Simulation summary

When PbOs(PO4)2 (C2/m) is calculated with r2SCAN meta-GGA, the electron effective mass is 6.40 m_0.
When a WSi2N4/phosphorene van der Waals heterostructure is calculated with r2SCAN+rVV10 with HSE06 band edges, the conduction band offset of the top layer with respect to the bottom layer is 0.851 eV.
We ran r2SCAN meta-GGA on Sr3MgAu3 (C2/m) and found that its elastic tensor component C44 is 20.2 GPa, its elastic tensor component C55 is 21.1 GPa, its elastic tensor component C66 is 22.5 GPa, its elastic tensor component C15 is -2.2 GPa, its elastic tensor component C25 is 0.4 GPa and its elastic tensor component C35 is -2.0 GPa.
We ran r2SCAN meta-GGA on Li2MgHg4Cd (R-3m) and found that its mean atoms-in-molecules (AIM) charge on Li is 0.88 e, its mean atoms-in-molecules (AIM) charge on Mg is 1.55 e, its mean atoms-in-molecules (AIM) charge on Hg is -0.89 e and its mean atoms-in-molecules (AIM) charge on Cd is 0.24 e.
When N_O in strontium cyanate (R3c) (18b (0.14, 0.43, 0.81)) is calculated with r2SCAN with HSE06 band edges, the no. of unpaired electrons for defect charge +1 is 2, the no. of unpaired electrons for defect charge 0 is 1 and the no. of unpaired electrons for defect charge -1 is 0.00.
When CeZnN2 (R-3m) is calculated with r2SCAN meta-GGA, the electron effective mass is 5.30 m_0.
We ran r2SCAN meta-GGA on MnTiSe4(001) (P2/m) and found that its surface formation energy is 0.0 J m-2.
We ran r2SCAN with spin–orbit coupling on YbCuSb (P63/mmc) (remark: The undoped crystal's own electrons and holes change the coefficient by 10 μV/K or more up to 10²¹ per cm³ at 300 K, up to 10²¹ at 600 K and up to 10²¹ at 900 K, and the second set's often at heavier doping and lower temperature too. Those values, of which some even have their sign reversed, hang on the overlap, and on giving electrons and holes the same relaxation time. r2SCAN can close a real gap) and found that its Seebeck coefficient S (undoped, DOS scattering, 300 K) is -68 μV K⁻¹, its Seebeck coefficient S (undoped, DOS scattering, 600 K) is -61 μV K⁻¹ and its Seebeck coefficient S (undoped, DOS scattering, 900 K) is -60 μV K⁻¹.
We ran r2SCAN meta-GGA on Magnéli phase V8O15(001) (O termination above V2O, O and O) and found that its directionally averaged tensile surface stress is 1.5 N/m.
We ran PET-OMAD-S (machine-learned potential) on Si3CSn2 (Imm2) (-1.5% biaxial strain in the (100) plane) and found that its volume per atom is 20 Å^3/atom.
When Y3Al5O12 garnet is calculated with RPBE, the E_form is -3.1 eV atom⁻¹. Experimentally, it has a formation enthalpy of -7177 kJ/mol (298 K, calorimetry).
We ran r2SCAN+rVV10 on Nb2Se9 (P-1) and found that its density of states effective mass for electrons is 2.8 m_0, its effective density of states in the conduction band at 300 K is 1.2e+20 cm⁻³, its gap to the next-higher conduction band is 0.00 eV, its hole effective mass m_h* is 3.9 m_0, its effective hole mass for density of states calculations is 4.7 m_0 and its effective DOS N_v (T = 300 K) is 2.5e+20 cm⁻³.